DFT results

crystal  symmetry  case  functional  remark  result  experiment
KLi2AuO2  #1  -  vdW-DF-C09  doubtful: it relaxed to a cell whose proportions differ from the given one's by over 8%  mean atomic volume 15 Å^3/atom  -
B1 rubidium fluoride  -  -  r²SCAN+rVV10  -  volumetric mass density 3.98 g/cm³; cohesive energy 3.78 eV/atom  density 3.843 g/cm³ (rock salt, polycrystal), cohesive energy 171.5 kcal/mol
alpha-Zr  P63/mmc  at 6 GPa  DFT-PBEsol  -  electronic density of states near the Fermi level (within about 0.2 eV) 1.010 states/eV per atom; avg. Fermi velocity vF 3.573 10⁵ m/s; ħω_p (directional average) 4.530 eV; basal-plane Drude plasma energy ħω_p 4.295 eV; ωp ∥ c 4.966 eV; direction-averaged ρλ 10.96 10⁻¹⁶ Ω m²  -
ilmenite-type calcium stannate  -  -  DFT-HSE06  -  total magnetic moment per atom 0.0 μB per atom  -
BaCo2Al6Si3  #191  -  DFT-r2SCAN  -  volumetric mass density 4.17 g/cm³; cohesive energy 4.24 eV/atom; DOS at EF 0.37 per eV per atom  -
TaHfC2  #164  -  DFT-PBE  -  frequency of the lowest Γ-point optical mode (negative values denote imaginary frequencies) 43.20 cm^-1  -
potassium antimonide  #194  -  DFT-PBEsol  -  electron effective mass m* 0.11 m_0  -
LiRaCl3  #127  -  time-dependent LDA  -  position of the main maximum of −Im(1/ε) in TD-DFT 23.1 eV  -
GaB3As4  P-43m  -  DFT-PBEsol  -  volumetric mass density 5.306 g/cm³; mean nearest-neighbour distance 2.150 Å; unit-cell edge length a 5.010 Å; mean bond length at the Ga site for 4-fold coordination 2.311 Å; mean bond length at the B site for 4-fold coordination 2.126 Å  -
YMgCo2Ni2  #44  double counting: fixed, kelvin: 600  PBEsol+DMFT at 600 K with a fixed double counting, paramagnetic  -  band gap of the paramagnetic state from DMFT 0.0 eV; mass enhancement m*/m from DFT+DMFT 1.9; DMFT electronic specific heat coefficient per formula unit 38.3 mJ/(mol K²); maximum persistent local magnetic moment along one axis in the paramagnetic state (DMFT) 0.6 Bohr magnetons; max. local √⟨m_z²⟩ (DMFT) 1.53 Bohr magnetons  -
MnUF6  #225  gap: HSE06, wavelength: 589, thickness: 500  an independent-particle absorption spectrum (r²SCAN+U, shifted to HSE06's gap)  -  calculated blueshift of the optical absorption onset from the electronic band gap 0.25 eV; variation of the optical absorption onset with polarisation 0.10 eV; α(589 nm) 0.00 per μm; theoretical maximum solar cell efficiency for a film 500 nm thick 0.2 %; index of refraction at 589 nm 1.45; Δn(589 nm) 0.003  -
SrGeN2  P21/c  -  DFT-r2SCAN  -  volumetric mass density 5.14 g/cm³; energy above the convex hull of competing phases 30 meV per atom; cohesive energy 4.52 eV/atom  -
dolomite CaMgC2O6  #148  -  DFT-PBEsol  -  frequency of the lowest Γ-point optical mode (negative values denote imaginary frequencies) 150.8 cm^-1; direction-averaged lattice contribution to the thermal conductivity at 300 K 6.839 W/m-K; in-plane (⊥ c) lattice thermal conductivity at 300 K 7.280 W/m-K; κph ∥ c at 300 K 5.957 W/m-K; direction-averaged lattice contribution to the thermal conductivity at 300 K with every element isotopically pure 6.882 W/m-K  thermal conductivity 5.5 W/(m K) (dolomite, polycrystal, 298 K, average over crystal orientations), thermal conductivity 4.7 W/(m K) (dolomite, single crystal, in the basal plane, 298 K), thermal conductivity 4.3 W/(m K) (dolomite, single crystal, along c, 298 K)
ZrNiAl  #189  -  DFT-PBEsol  -  volumetric mass density 6.29 g/cm³; DOS at EF 0.40 per eV per atom  -
NbPt  P63/mmc  -  DFT-PBEsol  -  basal-plane ρλ 8.009 10⁻¹⁶ Ω m²; ρλ along the c-axis 9.806 10⁻¹⁶ Ω m²  -
rubidium tin trichloride  #11  -  r²SCAN+rVV10  -  mean atomic volume 31 Å^3/atom  -
CuI grown at 300 °C and anion share 0.2 with Zn and Ag doping concentrations of 10^20.7 and 10^19.5 cm⁻³  -  -  VASP (PBEsol with hybrid band edges)  -  log10 of the hole concentration in cm⁻³ 17.51; acceptor ionization energy 0.150 eV; log₁₀(compensating charge density/cm⁻³) 19.08  -
NaAlSi2C3  #194  -  r²SCAN+rVV10 with independent particles and HSE06's gap, at 589 nm  -  birefringence Δn at 589 nm for a photon energy below the direct gap 0.135; real part of the refractive index at 589 nm (provided the direct gap exceeds the photon energy) 2.59  -
half-Heusler HfPtGe  F-43m  -1% biaxial strain in the (110) plane  DFT-PBEsol  -  bulk modulus 173 GPa  -
lithium antimonide  #225  +0.8% uniaxial strain along [110]  GLLB-SC  -  directional harmonic mean hole mass ⟨1/mh*⟩⁻¹ 0.314 m_0  -
Y2FeSbO7  #74  -  r²SCAN+U  -  maximum local magnetic moment 4.02 Bohr magnetons; saturation magnetization 0.00 T; energy gain of the FM state over the most stable alternative spin configuration -59 meV per magnetic atom  -
cubic magnesium germanide  -  -  HSEsol  -  total magnetic moment per atom 0.0 μB per atom  -
PtBr2  C2/m  -  rev-vdW-DF2  -  mean atomic volume 27 Å^3/atom  -
Zn2(NH3)H(BH4)2(NH2)  Cm  -  DFT-PBE  -  volumetric mass density 1.56 g/cm³; energy above the convex hull of competing phases 94 meV per atom; cohesive energy 3.01 eV/atom  -
α-Ti  P63/mmc  -2.4% biaxial strain in the (0001) plane  DFT-PBE  -  mean atomic volume 17 Å^3/atom  unstrained Ti (P63/mmc): volume 17.66 Å³/atom (diffraction)
NbSnSe2Te2  -  isolated sheet  DFT-PBEsol  -  electronic density of states near the Fermi level (within about 0.2 eV) 0.449 states/eV per atom  -
PdHg2  #123  -  r²SCAN+rVV10  -  volumetric mass density 12.90 g/cm³; energy above the convex hull of competing phases 4 meV per atom; cohesive energy 2.16 eV/atom; DOS at EF 0.43 per eV per atom  -
rock-salt MgS  Fm-3m  -  DFT-PBEsol  -  elastic stiffness coefficient c44 54.44 GPa; isotropic Poisson ratio (VRH) 0.217; speed of sound (longitudinal, polycrystalline) 7.523 km/s; transverse elastic wave velocity in the polycrystal 4.524 km/s; Debye temperature from elastic wave velocities 575.4 K  -
DyMg4CuAg4  #99  -  DFT-r2SCAN  -  volumetric mass density 6.77 g/cm³; energy above the convex hull of competing phases 40 meV per atom; DOS at EF 0.37 per eV per atom  -
Co3Ni  Fm-3m  -  DFT-r2SCAN  -  total magnetic moment per atom 1.6 μB per atom  -
Mg2TeI2  #166  -  r²SCAN+rVV10  -  volumetric mass density 4.61 g/cm³; cohesive energy 2.94 eV/atom  -
KAsBr6  #148  -  r²SCAN+rVV10  without LO-TO splitting  highest Γ-point phonon frequency 212 cm^-1  -